First-principles data

Ba2LaTaO6 [P21/c], +2.4% biaxial strain in the (010) plane | DFT-HSE06 | distance from La to its farthest first-shell neighbor 2.456 angstrom | out-of-plane strain normal to (010) -2.104 %
AlCTi$_{2}$ MAX phase [No. 194] | HSEsol | compression modulus 158 GPa [expt.: bulk modulus 144 GPa (polycrystal, ultrasonic speeds of sound)]
AgCuGaInTe$_{4}$ [No. 82] | HSE06 with spin–orbit coupling | Seebeck coefficient S$_{a}$ of the undoped material at 600 K -480 uV/K | Seebeck coefficient S$_{a}$ of the undoped material at 900 K -309 uV/K | intrinsic S$_{cc}$(600 K) -451 uV/K | intrinsic S$_{cc}$(900 K) -266 uV/K
CeLi$_{2}$NaSb$_{2}$ [No. 164] | r²SCAN shifted to the HSE06 gap | computed absorption onset energy minus bandgap 0.66 eV | direct-transition absorption onset at α = 10 × 10⁴ cm⁻¹ 1.49 eV | direct optical absorption coefficient α at λ = 589 nm 34 per μm | ideal PCE at 0.5 μm absorber thickness (direct transitions only) 13.9 %
Co$_{6}$LaSi$_{6}$ [No. 191] | DFT-r2SCAN | density of electronic states at ε$_{F}$ 0.34 per eV per atom
AgCoLa$_{2}$ [No. 11] | DFT-PBEsol | compression modulus 56 GPa
La4SiAs2Se [P2/m], neutral La vacancy, site 2n at 0.25 0.5 0.25, La-rich | r²SCAN+rVV10 | defect formation energy (no ionic relaxation) 6.44 eV
Ag$_{2}$AlBS$_{4}$ [No. 82] | DFT-HSE06 | computed min. direct gap 3.45 eV